Calculated properties

According to r2SCAN+rVV10, C10H16ClN3O3 [P-1] has a mean Bader effective charge QB of C of 0.20 e, a mean Bader effective charge QB of H of 0.20 e, a mean Bader effective charge QB of O of -0.78 e, a mean Bader effective charge QB of N of -0.69 e and a mean Bader effective charge QB of Cl of -0.76 e.
At the DFT-r2SCAN level, GaRbH2 [Pnma] shows a frequency of the highest polar LO mode of 1598 cm-1.
At the r2SCAN+rVV10 level, InTe [Fm-3m] (at 300 K) (remark: metallic, and in good metals electrons carry most of the heat; the lattice part leaves out scattering by electrons, so may be too high) shows a r²SCAN Wiedemann-Franz electronic thermal conductivity κel at 300 K of 30 W m⁻¹ K⁻¹, a lattice thermal conductivity κL of 3.5 W m⁻¹ K⁻¹, a κL (isotopically pure) of 3.6 W m⁻¹ K⁻¹, a phonon thermal conductivity for a grain size of 100 nm of 3.0 W m⁻¹ K⁻¹, a lattice thermal diffusivity of 2.6 mm²/s, an isochoric volumetric heat capacity of 1.38 MJ/(m³ K) and an anharmonic linewidth/frequency (heat-capacity-weighted, %) of 2.5. Experimentally, InTe (I4/mcm) has a thermal conductivity of 0.5 W/(m K) (300 K, lattice part, approximate).
At the DFT-r2SCAN level, the 99Ru Mössbauer effect in Ru3HfSc2 [P-3m1] shows a ⟨δ⟩ relative to Ru metal of -0.11 mm/s.
According to DFT-r2SCAN, AgTlF5 [Immm] has a theoretical bandgap of 0.8 eV.
According to r2SCAN+rVV10, CdAsCl [P2_1/m] has an electron effective mass m* of 0.25 m0.
According to DFT-PBEsol, Ag6SrF8 [R-3] (+3% uniaxial deformation along [1-100]) has a theoretical Eg (direct) of 0.769 eV.
At the r2SCAN+rVV10 level, In2PoS4 [I4/m] shows an E_hull of 14 meV/atom, an atomization energy per atom of 3.41 eV atom⁻¹, a volumetric mass density of 5.10 g/cm^3 and a heat of formation with spin-orbit effects included of -0.550 eV atom⁻¹.
At the mBJ level, ordered Mg0.5Zn0.5Na2SiSe4 [Amm2] (under 2 GPa) shows a theoretical Eg (direct) of 2.749 eV.
According to r2SCAN+rVV10, SnHgSe [Cmme] has an occupied Se 4p band centre relative to EF of -3.49 eV.
At the DFT-PBEsol level, Al2Se3 [Pna2_1] (under 1.5 GPa) shows a volume of 21 Å³/atom. In experiments on Al2Se3 (Cc) at ambient pressure, the volume is 24.63 Å³/atom (diffraction).
According to DFT-r2SCAN, AgSc3S [Pnma] has a shear elastic modulus of 41 GPa and a Young modulus of 105 GPa.
According to DFT-r2SCAN, InRuLa2C [P4/mmm] has a n(In 5s) per atom summed over filled states of 1.2, an occupied In 5s band centre relative to EF of -5.55 eV, a n(In 5p) per atom summed over filled states of 1.9, an occupied In 5p band centre relative to EF of -1.60 eV, a n(C 2p) per atom summed over filled states of 3.1 and an occupied C 2p band centre relative to EF of -3.12 eV.
At the r2SCAN with HSE06 band edges level, C on B's site in α-B [R-3m] (site 18h at 0.12 0.88 0.39, in the growth that favours it most) (remark: further charges may be stable) shows a defect formation energy of the +1 charge state for EF at the valence band edge of 1.18 eV and a defect formation energy of the 0 charge state for EF at the valence band edge of 2.95 eV.
At the r2SCAN with HSE06 band edges level, substitutional selenium on the oxygen site in monoclinic ZrO2 (Wyckoff 4e, fractional coordinates (0.43, 0.17, 0.66), defect formation energy minimized over allowed chemical potentials) (remark: further charges may be stable) shows a defect formation energy of the -2 charge state for EF at the valence band edge of 13.39 eV.
According to DFT-r2SCAN, Zn3Cu2Ni2 [Cmmm] has a ρλ figure of merit along the worst transport axis of 13.2 ×10⁻¹⁶ Ω m².
According to r2SCAN+rVV10, a film of Pt2Si(101) (I4/mmm) on MoO3(100) (Pnma) has a shortest interfacial contact distance of 1.67 Å and an interface dipole (ID) of -1.48 eV.
According to DFT-r2SCAN, NiMn3Zr2 [R-3m] has a bulk elastic modulus of 109 GPa.
At the DFT-PBEsol level, In2Y6O [Fm-3m] shows a ΔEf of -1.0 eV atom⁻¹.
According to DFT-r2SCAN, NaCl-type TmN (110) (terminated by a half layer of TmN, with TmN beneath) has an outward relaxation of surface Tm atoms relative to the slab center of -0.20 Å and an outward relaxation of surface N atoms relative to the slab center of -0.23 Å.
According to r2SCAN+rVV10, a film of CoB(001) (Pnma) on Cu2HgSiTe4(001) (I-42m) (remark: this method failed a lab check: work of separation) has an ideal work of separation of 1.41 J/m².
At the DFT-r2SCAN level, ZrGd2O5 [Cmcm] (evaluated at temperature T = 300 K) shows a frequency at 50% cumulative lattice thermal conductivity of 55 cm-1 and a frequency at 90% cumulative lattice thermal conductivity of 171 cm-1.
According to PET-OMat-S (machine-learned potential), Sc2InN3 [Immm] (at 5 GPa) has a minimum optical phonon frequency ω_min at the Γ point (imaginary modes negative) of 146.2 cm-1, a direction-averaged lattice contribution to the thermal conductivity at 300 K of 14.56 W m⁻¹ K⁻¹ and a direction-averaged lattice contribution to the thermal conductivity at 300 K with every element isotopically pure of 14.57 W m⁻¹ K⁻¹.
At the DFT-r2SCAN level, MgYGe [I4/mmm] shows a minimum Mg–Ge interatomic distance of 2.93 Å and a minimum Y–Ge interatomic distance of 2.98 Å.